Simulation summary

Calculations on β-LiVO(PO4) with HSE06 yield a computed least direct gap of 3.40 eV.
Calculations on TlAgZnF6 [P-31c] with HSE06 yield a computed least direct gap of 2.28 eV, a computed band gap with spin-orbit coupling of 2.22 eV and a computed least direct gap with spin-orbit coupling of 2.22 eV.
Calculations on In3O3(BO3) [P63/m] with HSE06 yield a computed least direct gap of 3.49 eV, a computed band gap with spin-orbit coupling of 3.49 eV, a density of 5.85 g/cm³ and an energy above competing phases of 96 meV/atom.
With PBE0, we obtain for monoclinic Li2ZrO3 a computed least direct gap of 6.35 eV. Experiment gives it a smallest direct gap of 5.5 eV (powder, UV-vis diffuse reflectance).
With HSE06, we obtain for AgInHfTe3 [Cmcm] a computed least direct gap of 0.47 eV, a computed band gap with spin-orbit coupling of 0.28 eV and a computed least direct gap with spin-orbit coupling of 0.37 eV.
With HSE06, we obtain for KAl(BH4)4 [Fddd] a computed least direct gap of 8.00 eV and a computed band gap with spin-orbit coupling of 7.96 eV.
Calculations on Cu2SnSe2S [Cc] with HSE06 yield a computed least direct gap of 0.29 eV.
Calculations on tavorite-type V(PO4)F with HSE06 yield a computed least direct gap of 2.88 eV.